MgWO$_4$(110)/cubic C(110)
functional: r2SCAN+rVV10 with HSE06 band edges
valence-band offset (MgWO$_4$ minus C): -2.43 eV
conduction-band offset (MgWO$_4$ minus C): -2.92 eV

Lu2 Mg1 O6 Si1 [R$\bar{3}$]
functional: LMBJ
calculated band gap: 7.53 eV

amorphous Ge$_{38}$Ga$_{30}$Te$_{32}$
functional: r2SCAN+rVV10
remark: a learned potential made the glass
mass density: 5.401 g cm⁻³
E: 52.409 GPa
mean coordination number ⟨r⟩: 3.607
average distance between bonded atoms: 2.585 Å
formation energy relative to the pure elements: -0.057 eV/atom

Co1 La1 N3 [C2/m]
functional: r²SCAN
V$_{zz}$(La): -10.3 ×10²¹ V/m²
η of the EFG at La: 0.41
La NQCC (absolute value): 51.4 MHz
highest NQR transition frequency for La: 10.8 MHz
V$_{zz}$(Co): 2.90 ×10²¹ V/m²
η of the EFG at Co: 0.02

C2 Pb2 Ta3 Ti1 [P3m1]
functional: HSE06
elastic stiffness constant C$_{33}$: 256.7 GPa
elastic stiffness constant C$_{44}$: 83.46 GPa
Poisson's ratio ν$_H$ in the Hill approximation: 0.269
longitudinal acoustic velocity (polycrystalline average): 4.528 km s⁻¹
S-wave velocity of the polycrystalline material: 2.544 km s⁻¹
elastic Debye temperature θ$_D$: 334.4 K

C1 Hf2 N3 Zr2 [R$\bar{3}$m]
functional: LAK
N(E) within ~0.2 eV of E$_F$: 0.292 states/eV per atom

Ba2 Bi3 Pt1 [Fmmm]
functional: r2SCAN+rVV10
density of electronic states at ε$_F$: 0.51 per eV per atom

amorphous Sn$_7$Se$_{93}$
functional: r2SCAN+rVV10
remark: a learned potential made the glass; its conductivities tend to be high
κ$_{min}$ (Cahill-Pohl, 300 K): 0.23 W/m·K
Cahill-Pohl minimum thermal conductivity at high temperature: 0.23 W/m·K
longitudinal acoustic velocity: 1.98 km s⁻¹
transverse sound speed c$_T$: 1.04 km s⁻¹

BaNb2F11 [Ibam]
functional: r²SCAN
average net Bader charge per Ba atom: 1.80 e
average net Bader charge per Nb atom: 2.98 e
average net Bader charge per F atom: -0.71 e

Cd3 Mg2 O6 Zn1 [P1]
functional: PBEsol
remark: doubtful
relative permittivity ε$_r$ (electronic contribution, averaged over directions): 5.250
mean long-wavelength refractive index: 2.291

Au4 Ba1 Ge3 [P4/mmm]
functional: r²SCAN
width of the hyperbolic frequency range: 0.00 eV
average interband dielectric loss factor ε″ over the 800–2500 nm band: 27

Co3 Ni1 P4 [Pm], Fe substituting for Co (Fe$_{Co}$) (site 1 of 3), 1 of 12 replaced
functional: r2SCAN+SOC
N(E) within ~0.4 eV of E$_F$: 0.495 states/eV per atom

Al1 Ca5 Zn2 [I4/mcm]
functional: r²SCAN
calcium 3d density of states at the Fermi energy per eV per calcium atom: 0.57
zinc 3d density of states at the Fermi energy per eV per zinc atom: 0.006
aluminum 3p density of states at the Fermi energy per eV per aluminum atom: 0.73

YAG (Y3Al5O12) [Ia-3d]
functional: r2SCANh
rigidity modulus μ of the isotropic aggregate: 116 GPa
isotropic Young's modulus: 290 GPa
isotropic transverse contraction ratio: 0.248
elastic stiffness constant C$_{11}$: 344 GPa
elastic stiffness constant C$_{12}$: 115 GPa
elastic stiffness constant C$_{13}$: 115 GPa
observed: shear modulus 113 GPa, Young's modulus 282 GPa, Poisson's ratio 0.25 (garnet, single crystal, average from measured elastic constants, Brillouin scattering), C11 333 GPa (cubic), C12 106.4 GPa (single crystal)

Eu1 Pb2 S3 [P$\bar{3}$m1]
functional: r2SCAN+rVV10
lead 6s density of states at the Fermi energy per eV per lead atom: 0.00
lead 6p density of states at the Fermi energy per eV per lead atom: 0.003
europium 5d density of states at the Fermi energy per eV per europium atom: 0.003
europium 4f density of states at the Fermi energy per eV per europium atom: 0.34
sulfur 3p density of states at the Fermi energy per eV per sulfur atom: 0.003

Y2ScInN4 [Pmmm]
functional: PBEsol
bulk elastic modulus: 177 GPa